Q: What does r2SCAN meta-GGA give for hexagonal CoRu₃ in P6₃/mmc?
A: The antiferromagnetic transition temperature is 81 K, the magnetic transition temperature (MFA) is 153 K and the asymptotic Curie temperature is -224 K.

Task: estimate the r2SCAN+U result for monoclinic NiScF₅ in C2/c.
Answer: antiferromagnetic transition temperature 4.7 K, magnetic transition temperature (MFA) 17 K, asymptotic Curie temperature -19 K, magnon bandwidth 4.7 meV, speed of the fastest magnons 2.5 km/s and velocity of the slowest spin waves 0.08 km/s

Task: estimate the r2SCAN+U result for monoclinic Mg₂MnWO₆ in P2₁/c.
Answer: antiferromagnetic transition temperature 8.8 K, magnetic transition temperature (MFA) 12 K, asymptotic Curie temperature -17 K, magnon bandwidth 1.5 meV, speed of the fastest magnons 1.0 km/s and velocity of the slowest spin waves 0.42 km/s

Task: estimate the r2SCAN+rVV10 result for CsGdZnS3 in Cmcm.
Answer: antiferromagnetic transition temperature 4.1 K, magnetic transition temperature (MFA) 9.9 K, asymptotic Curie temperature -9.8 K, magnon bandwidth 0.73 meV and speed of the fastest magnons 0.39 km/s

Task: estimate the r2SCAN+U result for FeTi2O5 in C2/c.
Answer: antiferromagnetic transition temperature 18 K, magnetic transition temperature (MFA) 46 K, asymptotic Curie temperature -40 K, magnon bandwidth 6.5 meV, speed of the fastest magnons 3.0 km/s and velocity of the slowest spin waves 0.77 km/s
Experimentally, FeTi2O5 (Cmcm) has a Néel temperature of 41.8 K (with Fe and Ti partly mixed on their sites, by muon-spin rotation, on single crystals).

Q: What does r2SCAN+U give for CaNiVO(PO4)2 in Pnma?
A: The antiferromagnetic transition temperature is 22 K, the magnetic transition temperature (MFA) is 84 K and the asymptotic Curie temperature is 64 K.

Task: estimate the r2SCAN meta-GGA result for monoclinic Sr₆MgRu₂O₁₂ in C2/m.
Answer: antiferromagnetic transition temperature 101 K, magnetic transition temperature (MFA) 389 K, asymptotic Curie temperature -448 K, magnon bandwidth 67 meV, speed of the fastest magnons 27 km/s and velocity of the slowest spin waves 2.9 km/s

Q: What does r2SCAN+U give for orthorhombic Ba₄Mn₂O₇ in Cmce?
A: The antiferromagnetic transition temperature is 104 K, the magnetic transition temperature (MFA) is 325 K, the asymptotic Curie temperature is 175 K, the magnon bandwidth is 71 meV and the speed of the fastest magnons is 7.9 km/s.

Task: estimate the r2SCAN meta-GGA result for rhombohedral MnPS₃ in R3̄.
Answer: antiferromagnetic transition temperature 120 K, magnetic transition temperature (MFA) 212 K, asymptotic Curie temperature -249 K, magnon bandwidth 22 meV, speed of the fastest magnons 12 km/s and velocity of the slowest spin waves 1.8 km/s
Experiment gives MnPS3 (C2/m) a Curie-Weiss temperature of -217 K and a highest magnon energy of 11.55 meV (at 1.8 K, by inelastic neutron scattering, on a single crystal). Experiment gives MnPS3 (monoclinic, C2/m) a Néel temperature of 78.6 K.

Task: estimate the r2SCAN+U result for orthorhombic CrPO₄ in Imma.
Answer: antiferromagnetic transition temperature 19 K, magnetic transition temperature (MFA) 55 K, asymptotic Curie temperature -13 K, magnon bandwidth 11 meV, speed of the fastest magnons 1.6 km/s and velocity of the slowest spin waves 0.98 km/s
Experimentally, CrPO4 (β, CrVO4 type, Cmcm) has a Néel temperature of 22 K.

Task: estimate the r2SCAN+U+rVV10 result for tetragonal Cs₂CrCl₅ in P4/mmm.
Answer: antiferromagnetic transition temperature 12 K, magnetic transition temperature (MFA) 49 K, asymptotic Curie temperature -49 K, magnon bandwidth 8.4 meV, speed of the fastest magnons 6.0 km/s and velocity of the slowest spin waves 1.2 km/s

Q: What does r2SCAN+U give for tetragonal AlVSbO₆ in P4₂nm?
A: The antiferromagnetic transition temperature is 18 K, the magnetic transition temperature (MFA) is 25 K, the asymptotic Curie temperature is -24 K, the magnon bandwidth is 14 meV, the speed of the fastest magnons is 8.4 km/s and the velocity of the slowest spin waves is 4.4 km/s.

Task: estimate the r2SCAN+U result for monoclinic CoP₂O₆ in C2/c.
Answer: antiferromagnetic transition temperature 16 K, magnetic transition temperature (MFA) 22 K, asymptotic Curie temperature -1.0 K, magnon bandwidth 5.5 meV, speed of the fastest magnons 1.4 km/s and velocity of the slowest spin waves 0.80 km/s

Q: What does r2SCAN+U give for rhombohedral BiMg₂FeO₆ in R3?
A: The antiferromagnetic transition temperature is 14 K, the magnetic transition temperature (MFA) is 30 K, the asymptotic Curie temperature is -65 K, the magnon bandwidth is 5.2 meV, the speed of the fastest magnons is 3.1 km/s and the velocity of the slowest spin waves is 0.43 km/s.

Task: estimate the r2SCAN meta-GGA result for cubic Fe₂AlGe in Fm3̄m (remark: The state that began with all its spins parallel has moments of quite other sizes, and lies 15 meV per spin above this order in r2SCAN, which is far less than in the model. So its spins don't follow the model, and none of these values can be relied on).
Answer: antiferromagnetic transition temperature 370 K, magnetic transition temperature (MFA) 665 K, asymptotic Curie temperature -1230 K, magnon bandwidth 330 meV and speed of the fastest magnons 73 km/s

Task: estimate the r2SCAN meta-GGA result for tetragonal SrFeRhP₂ in I4̄m2 (remark: The state that began with all its spins parallel has lost its moments, and lies 82 meV per spin above this order in r2SCAN, which is far less than parallel spins do in the model. So its spins don't follow the model, and none of these values can be relied on).
Answer: antiferromagnetic transition temperature 286 K, magnetic transition temperature (MFA) 653 K, asymptotic Curie temperature -834 K, magnon bandwidth 154 meV and speed of the fastest magnons 73 km/s

Task: estimate the r2SCAN meta-GGA result for tetragonal Mo₄Mn in I4/m.
Answer: antiferromagnetic transition temperature 695 K, magnetic transition temperature (MFA) 813 K and magnon bandwidth 205 meV

Task: estimate the r2SCAN+U result for orthorhombic BaMnF₄ in Cmc2₁.
Answer: antiferromagnetic transition temperature 23 K, magnetic transition temperature (MFA) 59 K, asymptotic Curie temperature -60 K, magnon bandwidth 6.1 meV and speed of the fastest magnons 3.1 km/s
When it is measured, the Néel temperature is 25 K (BaMnF4 type, AFMR and ESR) and the Curie-Weiss temperature is -40 K.

Q: What does r2SCAN meta-GGA give for monoclinic Gd₃ONSe₂ in C2/m?
A: The antiferromagnetic transition temperature is 13 K, the magnetic transition temperature (MFA) is 18 K, the asymptotic Curie temperature is -28 K, the magnon bandwidth is 1.6 meV, the speed of the fastest magnons is 0.79 km/s and the velocity of the slowest spin waves is 0.41 km/s.

Q: What does r2SCAN meta-GGA give for cubic Sr₂FeTaO₆ in Fm3̄m?
A: The antiferromagnetic transition temperature is 65 K, the magnetic transition temperature (MFA) is 90 K, the asymptotic Curie temperature is -146 K, the magnon bandwidth is 12 meV, the speed of the fastest magnons is 8.6 km/s and the velocity of the slowest spin waves is 6.9 km/s.

Q: What does r2SCAN meta-GGA give for tetragonal Pt₂NiGe in P4/mmm?
A: The antiferromagnetic transition temperature is 267 K, the magnetic transition temperature (MFA) is 319 K and the magnon bandwidth is 487 meV.

Q: What does r2SCAN+U+rVV10 give for monoclinic Tl₄VBr₇ in C2/m?
A: The antiferromagnetic transition temperature is 5.8 K, the magnetic transition temperature (MFA) is 38 K, the asymptotic Curie temperature is -38 K, the magnon bandwidth is 9.8 meV and the speed of the fastest magnons is 7.6 km/s.

Task: estimate the r2SCAN meta-GGA result for trigonal CdZnPdF₆ in P3̄1c.
Answer: antiferromagnetic transition temperature 1.8 K, magnetic transition temperature (MFA) 2.6 K, asymptotic Curie temperature -4.4 K, magnon bandwidth 0.90 meV, speed of the fastest magnons 0.64 km/s and velocity of the slowest spin waves 0.24 km/s

Q: What does r2SCAN+U give for orthorhombic MnMoO₄ in Cmcm?
A: The antiferromagnetic transition temperature is 15 K, the magnetic transition temperature (MFA) is 24 K, the asymptotic Curie temperature is -29 K, the magnon bandwidth is 2.6 meV, the speed of the fastest magnons is 1.2 km/s and the velocity of the slowest spin waves is 0.50 km/s.
As measured, MnMoO4 (C2/m) has a Néel temperature of 10.7 K and a Curie-Weiss temperature of -31 K (single crystal, Curie-Weiss fit above 30 K).

Q: What does r2SCAN meta-GGA give for tetragonal SrFeP in P4/nmm?
A: The antiferromagnetic transition temperature is 451 K, the magnetic transition temperature (MFA) is 751 K, the asymptotic Curie temperature is -968 K, the magnon bandwidth is 377 meV, the speed of the fastest magnons is 120 km/s and the velocity of the slowest spin waves is 28 km/s.

Q: What does r2SCAN meta-GGA give for orthorhombic VIr in Cmmm (remark: The state that began with all its spins parallel has lost its moments, and lies 6.6 meV per spin above this order in r2SCAN, which is far less than parallel spins do in the model. So its spins don't follow the model, and none of these values can be relied on)?
A: The antiferromagnetic transition temperature is 80 K, the magnetic transition temperature (MFA) is 149 K, the asymptotic Curie temperature is -120 K, the magnon bandwidth is 270 meV and the speed of the fastest magnons is 72 km/s.

Q: What does r2SCAN+U give for TlNiPdF5 in Imma?
A: The antiferromagnetic transition temperature is 17 K, the magnetic transition temperature (MFA) is 32 K, the asymptotic Curie temperature is -19 K, the magnon bandwidth is 10 meV, the speed of the fastest magnons is 4.3 km/s and the velocity of the slowest spin waves is 1.3 km/s.

Task: estimate the r2SCAN+U result for triclinic CaTi₄O₈ in P1̄.
Answer: antiferromagnetic transition temperature 3.0 K, magnetic transition temperature (MFA) 13 K, asymptotic Curie temperature -14 K, magnon bandwidth 7.7 meV and speed of the fastest magnons 3.1 km/s

Task: estimate the r2SCAN+rVV10 result for monoclinic C₁₂H₆MnN₂O₄ in C2/c.
Answer: antiferromagnetic transition temperature 10 K, magnetic transition temperature (MFA) 20 K, asymptotic Curie temperature -20 K, magnon bandwidth 2.0 meV, speed of the fastest magnons 1.2 km/s and velocity of the slowest spin waves 0.61 km/s

Task: estimate the r2SCAN+U result for NaFeP₂O₇-II.
Answer: antiferromagnetic transition temperature 33 K, magnetic transition temperature (MFA) 51 K, asymptotic Curie temperature -59 K, magnon bandwidth 5.6 meV, speed of the fastest magnons 3.6 km/s and velocity of the slowest spin waves 0.76 km/s
In the lab, it shows a Néel temperature of 29.2 K (monoclinic, zero applied field, Moessbauer spectroscopy).

Q: What does r2SCAN+U give for triclinic BaMo(BO₃)₂ in P1̄?
A: The antiferromagnetic transition temperature is 12 K, the magnetic transition temperature (MFA) is 22 K, the asymptotic Curie temperature is -14 K, the magnon bandwidth is 7.0 meV, the speed of the fastest magnons is 3.5 km/s and the velocity of the slowest spin waves is 0.42 km/s.